Computed values

LaCoGe3 (I4mm) was studied in optB86b-vdW, where its spin moment at the Co site equals 0.00 μB.
Within optB88-vdW, cattierite (cobalt disulphide) is found to have a spin moment at the Co site of 0.91 μB. Experimentally, it has an ordered moment of 0.9 μB (pyrite, for Co, 2 K).